Ca5 Mg1 O18 Ti6 (space group No. 143), temperature: 300
functional: self-consistent phonons (a learned potential corrected by r2SCAN, on DFT's structure as the potential relaxed it when warm)
static frequency of the softest supercell mode at room temperature from SCPH with an r2SCAN-corrected MLIP: 51 cm⁻¹
static-limit frequency of the lowest-lying mode that doubles the unit cell, from SCPH at room temperature with a machine-learned potential corrected to the r2SCAN level: 51 cm⁻¹
static SCPH frequency of the lowest zone-center optical mode at room temperature using an r2SCAN-corrected MLIP: 94 cm⁻¹
static frequency of the lowest zone-center optical phonon, if polar, at room temperature (SCPH, r2SCAN-corrected potential): 94 cm⁻¹
anharmonicity measure σ including zero-point motion at room temperature from SCPH with an r2SCAN-corrected potential: 0.25
volume at room temperature from SCPH with an r2SCAN-corrected machine-learned potential: 11.29 A^3/atom

As1 Be1 H1 Sr1 (space group No. 156), temperature: 300
functional: self-consistent phonons (a learned potential corrected by r2SCAN, on DFT's structure as the potential relaxed it when warm)
static frequency of the softest supercell mode at room temperature from SCPH with an r2SCAN-corrected MLIP: 53 cm⁻¹
static-limit frequency of the lowest-lying mode that doubles the unit cell, from SCPH at room temperature with a machine-learned potential corrected to the r2SCAN level: 93 cm⁻¹
static SCPH frequency of the lowest zone-center optical mode at room temperature using an r2SCAN-corrected MLIP: 141 cm⁻¹
static frequency of the lowest zone-center optical phonon, if polar, at room temperature (SCPH, r2SCAN-corrected potential): 141 cm⁻¹
SCPH anharmonicity parameter σ at room temperature with an interatomic potential corrected to the r2SCAN level: 0.32
volume at room temperature from SCPH with an r2SCAN-corrected machine-learned potential: 16.66 A^3/atom

ZnC2N3 (space group C2/m), temperature: 300
functional: self-consistent phonons (a learned potential corrected by r2SCAN+rVV10, on DFT's structure as the potential relaxed it when warm)
static frequency of the softest supercell mode at room temperature from SCPH with an r2SCAN-corrected MLIP: -11 cm⁻¹
static-limit frequency of the lowest-lying mode that doubles the unit cell, from SCPH at room temperature with a machine-learned potential corrected to the r2SCAN level: -11 cm⁻¹
static SCPH frequency of the lowest zone-center optical mode at room temperature using an r2SCAN-corrected MLIP: 37 cm⁻¹
SCPH anharmonicity parameter σ at room temperature with an interatomic potential corrected to the r2SCAN level: 0.30
volume at room temperature from SCPH with an r2SCAN-corrected machine-learned potential: 17.48 A^3/atom
F_vib(300 K, SCPH, r2SCAN-corrected MLIP): 78.7 meV/atom

F8 Th1 Zr1 (space group No. 111), temperature: 300
functional: self-consistent phonons (a learned potential corrected by r2SCAN, on DFT's structure as the potential relaxed it when warm)
static frequency of the softest supercell mode at room temperature from SCPH with an r2SCAN-corrected MLIP: -23 cm⁻¹
static-limit frequency of the lowest-lying mode that doubles the unit cell, from SCPH at room temperature with a machine-learned potential corrected to the r2SCAN level: -11 cm⁻¹
static SCPH frequency of the lowest zone-center optical mode at room temperature using an r2SCAN-corrected MLIP: -23 cm⁻¹
SCPH anharmonicity parameter σ at room temperature with an interatomic potential corrected to the r2SCAN level: 0.26
volume at room temperature from SCPH with an r2SCAN-corrected machine-learned potential: 12.83 A^3/atom

Nb6 O26 Si4 Sr3 (space group No. 157), temperature: 300
functional: self-consistent phonons (a learned potential corrected by r2SCAN, on DFT's structure as the potential relaxed it when warm)
static frequency of the softest supercell mode at room temperature from SCPH with an r2SCAN-corrected MLIP: 41 cm⁻¹
static-limit frequency of the lowest-lying mode that doubles the unit cell, from SCPH at room temperature with a machine-learned potential corrected to the r2SCAN level: 41 cm⁻¹
static SCPH frequency of the lowest zone-center optical mode at room temperature using an r2SCAN-corrected MLIP: 53 cm⁻¹
static frequency of the lowest zone-center optical phonon, if polar, at room temperature (SCPH, r2SCAN-corrected potential): 53 cm⁻¹
anharmonicity measure σ including zero-point motion at room temperature from SCPH with an r2SCAN-corrected potential: 0.24
volume at room temperature from SCPH with an r2SCAN-corrected machine-learned potential: 13.72 A^3/atom

Ba2 H1 La1 N2 (space group No. 164), temperature: 300
functional: self-consistent phonons (a learned potential corrected by r2SCAN, on DFT's structure as the potential relaxed it when warm)
static frequency of the softest supercell mode at room temperature from SCPH with an r2SCAN-corrected MLIP: -21 cm⁻¹
static-limit frequency of the lowest-lying mode that doubles the unit cell, from SCPH at room temperature with a machine-learned potential corrected to the r2SCAN level: -21 cm⁻¹
static SCPH frequency of the lowest zone-center optical mode at room temperature using an r2SCAN-corrected MLIP: -19 cm⁻¹
static frequency of the lowest zone-center optical phonon, if polar, at room temperature (SCPH, r2SCAN-corrected potential): -19 cm⁻¹
SCPH anharmonicity parameter σ at room temperature with an interatomic potential corrected to the r2SCAN level: 0.44
volume at room temperature from SCPH with an r2SCAN-corrected machine-learned potential: 22.06 A^3/atom

Ca3 N1 P1 (space group No. 62), temperature: 300
functional: self-consistent phonons (a learned potential corrected by r2SCAN, on DFT's structure as the potential relaxed it when warm)
static frequency of the softest supercell mode at room temperature from SCPH with an r2SCAN-corrected MLIP: 57 cm⁻¹
static-limit frequency of the lowest-lying mode that doubles the unit cell, from SCPH at room temperature with a machine-learned potential corrected to the r2SCAN level: 57 cm⁻¹
static SCPH frequency of the lowest zone-center optical mode at room temperature using an r2SCAN-corrected MLIP: 67 cm⁻¹
SCPH anharmonicity parameter σ at room temperature with an interatomic potential corrected to the r2SCAN level: 0.22
volume at room temperature from SCPH with an r2SCAN-corrected machine-learned potential: 21.09 A^3/atom
F_vib(300 K, SCPH, r2SCAN-corrected MLIP): 2.7 meV/atom
experiment: Ca3 N1 P1 (Pm-3m): volume 21.16 Å³/atom (diffraction)

praseodymium oxybromide (PrOBr) (space group No. 129), temperature: 300
functional: self-consistent phonons (a learned potential corrected by r2SCAN+rVV10, on DFT's structure as the potential relaxed it when warm)
static frequency of the softest supercell mode at room temperature from SCPH with an r2SCAN-corrected MLIP: 40 cm⁻¹
static-limit frequency of the lowest-lying mode that doubles the unit cell, from SCPH at room temperature with a machine-learned potential corrected to the r2SCAN level: 41 cm⁻¹
static SCPH frequency of the lowest zone-center optical mode at room temperature using an r2SCAN-corrected MLIP: 91 cm⁻¹
static frequency of the lowest zone-center optical phonon, if polar, at room temperature (SCPH, r2SCAN-corrected potential): 91 cm⁻¹
anharmonicity score σ^A at room temperature from SCPH using an r2SCAN+rVV10-corrected MLIP: 0.19
volume at room temperature from SCPH with an r2SCAN-corrected machine-learned potential: 21.03 A^3/atom
experiment: volume 20.59 Å³/atom (293 K, diffraction)